NaCl-type RbBr by PBEsol → crystallographic density D_x 3.417 g/cm3, mean NN distance 3.425 Å, unit-cell parameter a 6.850 Å, mean distance d_avg of the 6 nearest atoms from the Br site 3.425 Å; vs measured: density 3.35 g/cm³ (face-centred cubic), a = 6.854 Å (298 K)
CaCuH [Cmcm] by isotropic Eliashberg theory in PBEsol → T_c (isotropic Migdal–Eliashberg) 0.1 K
PdSbPo [R3] by r2SCAN+rVV10 → V/N 25 Å3/atom
Rb2(CO2)2(C2O4) [C2/m] by HSE06 → V/N 18 Å3/atom
ZrS [P4/nmm], +6.75% shear strain between [100] and [001] by LDA (remark: doubtful) → avg. Fermi velocity v_F 5.059 10⁵ m/s
grattarolaite (Fe3O3(PO4)) [R3m] by r2SCAN+U → highest magnetic moment on any atom 3.85 μB, saturation magnetisation μ_0M_s 0.00 T, energy advantage of parallel spin alignment over the best alternative arrangement -171 meV per magnetic atom; vs measured: ordered moment 4.14 μB (rhombohedral, for Fe, neutron powder diffraction)
Fe7Co4Si5 [Amm2] by r²SCAN → heat of formation -0.3 eV/atom
LaIrSi [I41md] by PBE → heat of formation -0.9 eV/atom